Computed values

Formula, Symmetry, System, Theory, Remark, Result, experiment
MgNiGa4, Cmcm, -, r2SCAN meta-GGA, -, root-mean-square Fermi speed ⟨v_F²⟩^(1/2) 8.43 10⁵ m/s; Drude plasma frequency for E ∥ a 6.87 eV; plasma frequency ω_p along b 4.72 eV; plasma frequency for light polarized along c 6.07 eV, -
NbIr3, Pm-3m, +1.5% biaxial strain in the (001) plane, HSE06 hybrid DFT, without LO-TO splitting, top zone-centre optical mode 178 cm^-1, -
Ca4Hf4O11, Pm, at 600 K, r2SCAN meta-GGA, -, lattice contribution to the thermal conductivity parallel to a 2.2 W m-1 K-1; LTC along the b-axis 1.8 W m-1 K-1; lattice part of the thermal conductivity along c 2.1 W m-1 K-1, -
V6CoNi, Pm-3, -, r2SCAN meta-GGA, -, net magnetization 0.00 Bohr magnetons per atom, -
SnF4 (tin(IV) fluoride), I4/mmm, -, "HSE06, corrected for spin-orbit coupling", -, E_form -2.47 eV/atom, formation enthalpy = -1188 kJ/mol (298.15 K)
ordered Cd0.25Zn0.75Se0.5Te0.5, Pm, -2.4% biaxial strain in the (010) plane, GGA-PBEsol, -, volume per atom 25.8 Å3/atom, -
MoP (molybdenum phosphide), P6_3/mmc, -, PBEsol+DMFT, -, calculated band gap 0.00 eV, "MoP (P-6m2): band gap = 0 eV (a metal, no gap)"
Rb3Nb(O2)4 (rubidium tetraperoxoniobate), I-42m, -, r2SCAN meta-GGA, -, energy above the ground-state hull 79 meV per atom; energy of cohesion 4.14 eV/atom; calculated density 3.95 g/cm³, -